## hcp Hf in P63/mmc, +1% biaxial strain parallel to (0001)
GGA-PBE results
D(E) averaged from about 0.2 eV below to about 0.2 eV above E_F: 0.766 states/eV per atom
Fermi velocity averaged over the Fermi surface: 4.092 10⁵ m/s
elastic strain energy: 2.862 meV per atom
mean in-plane stress (negative in compression): 2.025 GPa

## frohbergite (FeTe2)
GGA-PBEsol results
remark: doubtful
D(E) averaged from about 0.2 eV below to about 0.2 eV above E_F: 0.113 states/eV per atom

## hcp Mg in P63/mmc
GGA-PBEsol results
D(E) averaged from about 0.2 eV below to about 0.2 eV above E_F: 0.375 states/eV per atom
Fermi velocity averaged over the Fermi surface: 10.37 10⁵ m/s
G_VRH: 20.22 GPa
E_VRH: 51.54 GPa
elastic modulus C11: 67.14 GPa
elastic modulus C12: 27.99 GPa
expt.: shear modulus = 16.5 GPa (cast), Young's modulus = 45 GPa (soft), C11 = 59.2 GPa (hexagonal, single crystal, 298 K, adiabatic), C12 = 26.12 GPa (hexagonal, single crystal, 298 K)

## NbIr3 in Pm-3m
LDA results
D(E) averaged from about 0.2 eV below to about 0.2 eV above E_F: 0.389 states/eV per atom
Fermi velocity averaged over the Fermi surface: 6.224 10⁵ m/s

## Ru2Al3 in I4/mmm
r²SCAN results
remark: doubtful
D(E) averaged from about 0.2 eV below to about 0.2 eV above E_F: 0.243 states/eV per atom

## rocksalt TiN
rev-vdW-DF2 results
D(E) averaged from about 0.2 eV below to about 0.2 eV above E_F: 0.423 states/eV per atom
Fermi velocity averaged over the Fermi surface: 7.007 10⁵ m/s
unscreened plasma energy averaged over polarisation directions: 7.676 eV
orientation-averaged ρλ product: 6.019 10⁻¹⁶ Ω m²
expt.: plasma energy = 7 eV

## B2 CoAl in Pm-3m, under uniaxial strain of +2.25% in the [110] direction
r²SCAN results
D(E) averaged from about 0.2 eV below to about 0.2 eV above E_F: 0.365 states/eV per atom
unscreened plasma energy averaged over polarisation directions: 3.766 eV
orientation-averaged ρλ product: 19.91 10⁻¹⁶ Ω m²
elastic strain energy: 6.226 meV per atom
uniaxial stress (tension positive): 7.640 GPa

## ordered PdGe0.5Si0.5(001) surface in P21/m, 18.9 Å slab
LDA results
D(E) averaged from about 0.2 eV below to about 0.2 eV above E_F: 0.367 states/eV per atom

## hcp Cd in P63/mmc, at 2 GPa
PBEsol+D3(BJ) results
D(E) averaged from about 0.2 eV below to about 0.2 eV above E_F: 0.212 states/eV per atom
Fermi velocity averaged over the Fermi surface: 14.06 10⁵ m/s

## ordered Zr0.5Hf0.5N(110) surface in P4/mmm, 4.5 Å slab
GGA-PBE results
D(E) averaged from about 0.2 eV below to about 0.2 eV above E_F: 0.472 states/eV per atom

## Li2PtIn in F-43m
r²SCAN results
D(E) averaged from about 0.2 eV below to about 0.2 eV above E_F: 0.339 states/eV per atom
Fermi velocity averaged over the Fermi surface: 9.217 10⁵ m/s

## bcc Ta, at 1.5 GPa
GGA-PBEsol results
D(E) averaged from about 0.2 eV below to about 0.2 eV above E_F: 1.296 states/eV per atom
Fermi velocity averaged over the Fermi surface: 6.174 10⁵ m/s
unscreened plasma energy averaged over polarisation directions: 9.159 eV
orientation-averaged ρλ product: 4.101 10⁻¹⁶ Ω m²
expt.: Ta (Im-3m) at ambient pressure: plasma energy = 6.2 eV

## L12 TaCo3 in Pm-3m
r²SCAN results
D(E) averaged from about 0.2 eV below to about 0.2 eV above E_F: 0.717 states/eV per atom
Fermi velocity averaged over the Fermi surface: 2.935 10⁵ m/s

## MnSn3Te4 in Pm-3m
GGA-PBE results
remark: not the ground state; doubtful
D(E) averaged from about 0.2 eV below to about 0.2 eV above E_F: 0.031 states/eV per atom
spin polarization near the Fermi level: 41.54 %

## W3Nb2 in I4/mmm
GGA-PBE results
D(E) averaged from about 0.2 eV below to about 0.2 eV above E_F: 0.509 states/eV per atom

## Mn2AlB2 MAB phase, under uniaxial strain of +1% in the [100] direction
LDA results
D(E) averaged from about 0.2 eV below to about 0.2 eV above E_F: 0.621 states/eV per atom
spin polarization near the Fermi level: 18.64 %
maximum local spin moment: 0.299 μ_B
expt.: unstrained Mn2AlB2 (Cmmm): ordered moment = 0.71 μB (for Mn, at 1.6 K, by neutron diffraction)